Computed values

At the r2SCAN+rVV10 level, AlIrCl6 (C2) shows a calculated smallest direct gap of 2.59 eV and a calculated energy gap including spin-orbit interaction of 2.49 eV.
At the HSE06 level, orthorhombic praseodymium iron nitride (PrFeN2) (Cmcm, No. 63) (remark: 4f levels left out) shows a calculated smallest direct gap of 0.85 eV.
According to HSE06, AgCu2TaSe4 (P-42m) has a calculated smallest direct gap of 2.98 eV, a calculated energy gap including spin-orbit interaction of 2.28 eV and a calculated minimum direct band gap with spin-orbit coupling of 2.95 eV.
According to HSE06, anticotunnite rubidium sulfide has a calculated smallest direct gap of 3.12 eV.
At the HSE06+D3 level, tetragonal Ga2GeTe (I-42d, No. 122) shows a calculated smallest direct gap of 1.27 eV, a calculated energy gap including spin-orbit interaction of 1.09 eV, a density ρ of 5.51 g cm⁻³ and an energy relative to the most stable decomposition products of -8 meV per atom.
At the r2SCAN level, tetragonal cadmium beryllium oxide (CdBeO2) (P-421m, No. 113) shows a calculated smallest direct gap of 1.42 eV.
According to HSE06, orthorhombic CsCuZrSeS2 (Cmcm, No. 63) has a calculated smallest direct gap of 1.20 eV and a calculated energy gap including spin-orbit interaction of 1.19 eV.
According to HSE06, orthorhombic lead titanium oxide (Pb3TiO6) (Cmc21, No. 36) has a calculated smallest direct gap of 2.14 eV.
At the r2SCAN0 level, orthorhombic PbBiO2Cl (Cmcm, No. 63) shows a calculated smallest direct gap of 4.15 eV. Experimentally, PbBiO2Cl (Cmcm) has an optical gap of 2.45 eV (at an unstated temperature, by diffuse reflectance, on a powder).
According to HSE06, monoclinic lithium cerium silver sulfide (Li3Ce2AgS6) (C2/m, No. 12) has a calculated smallest direct gap of 1.14 eV, a calculated energy gap including spin-orbit interaction of 1.02 eV and a calculated minimum direct band gap with spin-orbit coupling of 1.02 eV.
According to HSE06, orthorhombic rubidium lithium strontium chloride (Rb2LiSrCl5) (Cmc21, No. 36) has a calculated smallest direct gap of 6.48 eV and a calculated energy gap including spin-orbit interaction of 6.45 eV.
At the r2SCANh level, rhombohedral ZnGaAsS (R3m, No. 160) shows a calculated smallest direct gap of 2.05 eV, a calculated energy gap including spin-orbit interaction of 1.94 eV, a density ρ of 4.74 g cm⁻³ and an energy relative to the most stable decomposition products of 40 meV per atom.
At the r2SCAN+U level, orthorhombic chromium(II) orthosilicate (Cr2SiO4) (Fddd, No. 70) shows a calculated smallest direct gap of 2.70 eV.
According to HSE06, Mg3ZnSe4 (P-43m) has a calculated smallest direct gap of 3.25 eV, a calculated energy gap including spin-orbit interaction of 3.12 eV and a calculated minimum direct band gap with spin-orbit coupling of 3.12 eV.
According to HSE06, cubic Ca4P6N12S (I-43m, No. 217) has a calculated smallest direct gap of 5.88 eV and a calculated energy gap including spin-orbit interaction of 5.50 eV.
At the r2SCAN level, half-Heusler LiAlSn shows a calculated smallest direct gap of 1.50 eV and a calculated energy gap including spin-orbit interaction of 0.16 eV.